[DFT-r2SCAN] Fe1 Ge4 La2 Mn3 (space group P4̄m2): maximum sphere-projected spin moment = 3.76 μ_B
[r2SCAN+U] NaCaFe2Si4O12 (space group P1): maximum sphere-projected spin moment = 4.02 μ_B
[DFT-r2SCAN] Pd8 V1 (space group I4/mmm): maximum sphere-projected spin moment = 1.05 μ_B
[r2SCAN+U] Cu8 O23 Sr16 (space group P1̄): maximum sphere-projected spin moment = 0.54 μ_B
[r2SCAN+U] F5 In1 Mn1 (space group C2/c): maximum sphere-projected spin moment = 4.17 μ_B
[DFT-r2SCAN] Cu1 F6 Fr1 Ga1 (space group Imma): maximum sphere-projected spin moment = 0.77 μ_B, mean spin-splitting energy over the uppermost 1 eV of the occupied bands = 0.011 eV, average spin splitting within 1 eV above the conduction band minimum = 0.010 eV, energy of the most stable non-altermagnetic spin configuration with respect to the most stable altermagnetic one = -0.2 meV per magnetic atom
[DFT-r2SCAN] Bi2 Cr1 O6 (space group P4₂/mnm): maximum sphere-projected spin moment = 2.23 μ_B, energy of the most stable non-altermagnetic spin configuration with respect to the most stable altermagnetic one = -1.7 meV per magnetic atom
[DFT-r2SCAN] BaIr2O6 (space group R3): maximum sphere-projected spin moment = 0.47 μ_B
[DFT-r2SCAN] B4 Mg1 V1 (space group P6/mmm): maximum sphere-projected spin moment = 0.82 μ_B
[DFT-r2SCAN] As1 Cr2 S6 Tl2 (space group C2/m): maximum sphere-projected spin moment = 2.65 μ_B
[r2SCAN+rVV10] Fe2 Ra1 Se4 (space group I4/m): maximum sphere-projected spin moment = 3.24 μ_B
[DFT-r2SCAN] LaCo6As4 (space group P-6m2): maximum sphere-projected spin moment = 1.39 μ_B
[r2SCAN+rVV10] Ag1 I4 Mn1 O12 (space group P1̄): maximum sphere-projected spin moment = 3.25 μ_B
[r2SCAN+rVV10] CsEuI2Cl (space group P4/mbm): maximum sphere-projected spin moment = 6.84 μ_B, mean spin-splitting energy over the uppermost 1 eV of the occupied bands = 0.000 eV, average spin splitting within 1 eV above the conduction band minimum = 0.002 eV, energy of the most stable non-altermagnetic spin configuration with respect to the most stable altermagnetic one = 0.1 meV per magnetic atom
[DFT-r2SCAN] Mg1 Mn2 S4 (space group P2/m): maximum sphere-projected spin moment = 3.64 μ_B
[DFT-r2SCAN] Ag1 Bi1 Ti6 (space group Amm2): maximum sphere-projected spin moment = 1.14 μ_B
[r2SCAN+rVV10] Au1 Bi2 Ce1 (space group P4/nmm): maximum sphere-projected spin moment = 0.99 μ_B; vs observed: ordered moment 2.3 μB (tetragonal P4/nmm, single crystal, for Ce, 2.8 K, neutron diffraction)
[r2SCAN+U+rVV10] Ag1 Cl5 K2 Mn1 (space group Cmc2₁): maximum sphere-projected spin moment = 4.40 μ_B, energy of the most stable non-altermagnetic spin configuration with respect to the most stable altermagnetic one = -12 meV per magnetic atom
[r2SCAN+rVV10] Br6 I1 Np1 (space group C2/m): maximum sphere-projected spin moment = 2.35 μ_B
[DFT-r2SCAN] Au5 Cr1 Pd6 (space group Immm): maximum sphere-projected spin moment = 3.48 μ_B
[r2SCAN+rVV10] Bi4 Mn1 Se7 (space group Cm): maximum sphere-projected spin moment = 4.34 μ_B
[DFT-r2SCAN] C1 Fe1 In1 Ni2 (space group P4/mmm): maximum sphere-projected spin moment = 2.09 μ_B
[DFT-r2SCAN] Fe7 W6 (space group R3̄m): maximum sphere-projected spin moment = 2.63 μ_B
[DFT-r2SCAN] As2 Ca1 Mn1 (space group P4/nmm): maximum sphere-projected spin moment = 3.81 μ_B
[r2SCAN+U] F6 Fr1 Mg1 Ni1 (space group Imma): maximum sphere-projected spin moment = 0.90 μ_B, energy of the most stable non-altermagnetic spin configuration with respect to the most stable altermagnetic one = -0.7 meV per magnetic atom
[r2SCAN+U] Cl2 Cr3 F6 K2 (space group P2₁/c): maximum sphere-projected spin moment = 3.09 μ_B, energy of the most stable non-altermagnetic spin configuration with respect to the most stable altermagnetic one = -3.2 meV per magnetic atom
[DFT-r2SCAN] Co3 Ti1 Zr3 (space group C2/m): maximum sphere-projected spin moment = 0.94 μ_B
[r2SCAN+U] Cd2Ga3CrO8 (space group R-3m): maximum sphere-projected spin moment = 2.49 μ_B
[r2SCAN+U] Ce1 O7 Si2 Yb1 (space group C2): maximum sphere-projected spin moment = 0.76 μ_B
[DFT-r2SCAN] Ir1 K4 O4 (space group C2/m): maximum sphere-projected spin moment = 1.17 μ_B
[DFT-r2SCAN] Co2 Ni1 Zr8 (space group C2/m): maximum sphere-projected spin moment = 0.45 μ_B
[DFT-r2SCAN] F6 Hf1 Pd1 (space group P3̄1c): maximum sphere-projected spin moment = 1.47 μ_B